Calculated properties

compound  space group  system  theory  result  observed
tetragonal Au6TaSb  P4/mmm  on the lattice of TaPd6Sb  r²SCAN  single-crystal elastic constant C33 332.4 GPa; single-crystal elastic constant C44 33.68 GPa; VRH Poisson's ratio 0.451; polycrystalline longitudinal elastic wave velocity vl 4.278 km s⁻¹; polycrystalline shear wave velocity 1.282 km s⁻¹; Debye temperature from elastic constants 173.3 K  -
tetragonal PdAg2Cu  I4/mmm  -  PBEsol  single-crystal elastic constant C33 180.2 GPa; single-crystal elastic constant C44 66.19 GPa; VRH Poisson's ratio 0.376; polycrystalline longitudinal elastic wave velocity vl 4.314 km s⁻¹; polycrystalline shear wave velocity 1.922 km s⁻¹; Debye temperature from elastic constants 262.8 K  -
rhombohedral NaAsF6 (sodium hexafluoroarsenate(V))  R-3  -  PBEsol  single-crystal elastic constant C33 21.74 GPa; single-crystal elastic constant C44 13.58 GPa; VRH Poisson's ratio 0.118; polycrystalline longitudinal elastic wave velocity vl 2.422 km s⁻¹; polycrystalline shear wave velocity 1.594 km s⁻¹; Debye temperature from elastic constants 211.2 K  -
tetragonal ZnNi3Ag2  P4/mmm  -  PBEsol  single-crystal elastic constant C33 175.8 GPa; single-crystal elastic constant C44 99.84 GPa; VRH Poisson's ratio 0.364; polycrystalline longitudinal elastic wave velocity vl 4.830 km s⁻¹; polycrystalline shear wave velocity 2.235 km s⁻¹; Debye temperature from elastic constants 320.6 K  -
Cd4SSe2Te  I-42m  -  PBEsol  single-crystal elastic constant C33 63.88 GPa; single-crystal elastic constant C44 23.14 GPa; VRH Poisson's ratio 0.362; polycrystalline longitudinal elastic wave velocity vl 3.613 km s⁻¹; polycrystalline shear wave velocity 1.679 km s⁻¹; Debye temperature from elastic constants 184.4 K  -
TiRh4Al3  P4/mmm  -  PBEsol  single-crystal elastic constant C33 274.2 GPa; single-crystal elastic constant C44 109.7 GPa; VRH Poisson's ratio 0.355; polycrystalline longitudinal elastic wave velocity vl 6.050 km s⁻¹; polycrystalline shear wave velocity 2.864 km s⁻¹; Debye temperature from elastic constants 403.1 K  -
trigonal RhSeBr  P3m1  on the lattice of RhTeBr  rev-vdW-DF2  single-crystal elastic constant C33 5.03 GPa; single-crystal elastic constant C44 5.60 GPa; VRH Poisson's ratio 0.146  -
Cr3Si  Pm-3n  -  AM05  single-crystal elastic constant C33 524 GPa; single-crystal elastic constant C44 157 GPa; single-crystal elastic constant C66 157 GPa  C44 129 GPa
GaSb (gallium(III) antimonide)  -  -  optB88-vdW  single-crystal elastic constant C33 71.4 GPa; single-crystal elastic constant C44 36.1 GPa; single-crystal elastic constant C66 36.1 GPa  C44 43.2 GPa (cubic)
Mn2Al3Si3O11(OH)3  P21/m  -  PBE+U  single-crystal elastic constant C33 249 GPa; single-crystal elastic constant C44 58.6 GPa; single-crystal elastic constant C66 83.6 GPa  -
orthorhombic NaMgF3 (sodium magnesium trifluoride)  Pnma  -  r²SCAN  single-crystal elastic constant C33 128 GPa; single-crystal elastic constant C44 41.8 GPa; single-crystal elastic constant C66 48.3 GPa  -
rhombohedral CuV3Ti2  R-3m  -  HSEsol  single-crystal elastic constant C33 334.9 GPa; single-crystal elastic constant C44 81.49 GPa; VRH Poisson's ratio 0.313; polycrystalline longitudinal elastic wave velocity vl 6.683 km s⁻¹; polycrystalline shear wave velocity 3.484 km s⁻¹; Debye temperature from elastic constants 483.7 K  -
AlB2-type magnesium diboride  P6/mmm  -  HSE06  single-crystal elastic constant C33 284 GPa; single-crystal elastic constant C44 76.9 GPa; single-crystal elastic constant C66 190 GPa  -
bixbyite diindium trioxide  Ia-3  -  HSEsol  single-crystal elastic constant C33 273 GPa; single-crystal elastic constant C44 70.2 GPa; single-crystal elastic constant C66 70.2 GPa  -
trigonal ReMoS3Se  P3m1  -  rVV10  single-crystal elastic constant C33 56.03 GPa; single-crystal elastic constant C44 13.75 GPa; VRH Poisson's ratio 0.255  -
rock salt ytterbium(II) sulfide  -  -  r2SCANh  single-crystal elastic constant C33 158 GPa; single-crystal elastic constant C44 39.8 GPa; single-crystal elastic constant C66 39.8 GPa  -
CsCl-type ZnTm  -  -  r²SCAN  single-crystal elastic constant C33 107 GPa; single-crystal elastic constant C44 56.5 GPa; single-crystal elastic constant C66 56.5 GPa  C44 52.2 GPa (300 K)
tetragonal CdIr4Ca2Si3  P-4m2  -  PBEsol  single-crystal elastic constant C33 230.2 GPa; single-crystal elastic constant C44 36.32 GPa; VRH Poisson's ratio 0.361; polycrystalline longitudinal elastic wave velocity vl 4.689 km s⁻¹; polycrystalline shear wave velocity 2.187 km s⁻¹; Debye temperature from elastic constants 283.1 K  -
trigonal SnGa2Rh2  P-3m1  -  PBEsol  single-crystal elastic constant C33 267.8 GPa; single-crystal elastic constant C44 21.58 GPa; VRH Poisson's ratio 0.371; polycrystalline longitudinal elastic wave velocity vl 4.534 km s⁻¹; polycrystalline shear wave velocity 2.052 km s⁻¹; Debye temperature from elastic constants 268.8 K  -
LuYRu2Si2  P4mm  -  PBEsol  single-crystal elastic constant C33 167.3 GPa; single-crystal elastic constant C44 47.29 GPa; directionally averaged bare plasma frequency 3.423 eV; Drude ħω_p (ab-plane component) 3.421 eV; Drude plasma energy ħω_p along the c axis 3.426 eV; bulk resistivity × MFP, directional mean 16.19 10⁻¹⁶ Ω m²  -
Ba2YCu3O7  Pmmm  -  revPBE+D3  single-crystal elastic constant C33 156 GPa; single-crystal elastic constant C44 51.6 GPa; single-crystal elastic constant C66 85.7 GPa  -
tetragonal Bi2NiRuTi2  I-42d  on the lattice of Zr2RuNiBi2  r²SCAN  single-crystal elastic constant C33 146.3 GPa; single-crystal elastic constant C44 35.61 GPa; VRH Poisson's ratio 0.296; polycrystalline longitudinal elastic wave velocity vl 3.916 km s⁻¹; polycrystalline shear wave velocity 2.108 km s⁻¹; Debye temperature from elastic constants 253.5 K  -
tetragonal WZr4C4  I4/m  -  PBEsol  single-crystal elastic constant C33 433.6 GPa; single-crystal elastic constant C44 116.2 GPa; VRH Poisson's ratio 0.225; polycrystalline longitudinal elastic wave velocity vl 7.083 km s⁻¹; polycrystalline shear wave velocity 4.221 km s⁻¹; Debye temperature from elastic constants 586.7 K  -
B1 magnesium monosulfide  -  -  PBE+D3  single-crystal elastic constant C33 163 GPa; single-crystal elastic constant C44 56.5 GPa; single-crystal elastic constant C66 56.5 GPa  -
NaMnF3  Pnma  -  optB86b-vdW  single-crystal elastic constant C33 90.5 GPa; single-crystal elastic constant C44 20.6 GPa; single-crystal elastic constant C66 26.5 GPa  -
tetragonal W2HfN  P4/nmm  on the lattice of HfTa2N  PBEsol  single-crystal elastic constant C33 362.9 GPa; single-crystal elastic constant C44 102.4 GPa; VRH Poisson's ratio 0.270; polycrystalline longitudinal elastic wave velocity vl 4.746 km s⁻¹; polycrystalline shear wave velocity 2.664 km s⁻¹; Debye temperature from elastic constants 359.3 K  -
tetragonal TaRb2SCl5  I4mm  -  PBEsol  single-crystal elastic constant C33 18.15 GPa; single-crystal elastic constant C44 7.45 GPa; VRH Poisson's ratio 0.276; polycrystalline longitudinal elastic wave velocity vl 2.441 km s⁻¹; polycrystalline shear wave velocity 1.357 km s⁻¹; Debye temperature from elastic constants 148.5 K  -
tetragonal AlCu8  I4/mmm  -  PBEsol  single-crystal elastic constant C33 197.0 GPa; single-crystal elastic constant C44 92.11 GPa; VRH Poisson's ratio 0.343; polycrystalline longitudinal elastic wave velocity vl 5.268 km s⁻¹; polycrystalline shear wave velocity 2.575 km s⁻¹; Debye temperature from elastic constants 380.2 K  -
Cs2AgBiCl6 double perovskite  Fm-3m  -  r2SCANh  single-crystal elastic constant C33 45.9 GPa; single-crystal elastic constant C44 8.8 GPa; single-crystal elastic constant C66 8.8 GPa  C44 8.55 GPa (single crystal, 293 K, Brillouin light scattering)
tetragonal Ag5Pt4  I4/mmm  -  PBEsol  single-crystal elastic constant C33 215.0 GPa; single-crystal elastic constant C44 77.88 GPa; VRH Poisson's ratio 0.371; polycrystalline longitudinal elastic wave velocity vl 3.965 km s⁻¹; polycrystalline shear wave velocity 1.798 km s⁻¹; Debye temperature from elastic constants 240.4 K  -
rhombohedral Sc3RhS6  R-3  -  vdW-DF2  single-crystal elastic constant C33 101.2 GPa; single-crystal elastic constant C44 43.79 GPa; maximum zone-centre vibrational frequency of the computational cell 327.5 1/cm; VRH Poisson's ratio 0.240; polycrystalline longitudinal elastic wave velocity vl 5.917 km s⁻¹; polycrystalline shear wave velocity 3.461 km s⁻¹  -
NiAlH6  R-3  -  PBEsol  single-crystal elastic constant C33 126.2 GPa; single-crystal elastic constant C44 26.62 GPa; VRH Poisson's ratio 0.155; polycrystalline longitudinal elastic wave velocity vl 5.197 km s⁻¹; polycrystalline shear wave velocity 3.320 km s⁻¹; Debye temperature from elastic constants 563.7 K  -